Simulation summary

We ran DFT-r2SCAN on Hf2ReIr [P4/mmm] and found that its atomic volume is 17.3 Å^3/atom.
When rock-salt potassium hydride is calculated with r2SCAN+rVV10, the atomic volume is 22.2 Å^3/atom. Experiment gives it a volume of 23.15 Å³/atom (diffraction).
We ran DFT-PBE on sodium tungsten oxide (Na$_4$WO$_5$) [I4] and found that its atomic volume is 13.3 Å^3/atom.
When CsS2 [I4/mmm] is calculated with revPBE, the atomic volume is 40.2 Å^3/atom.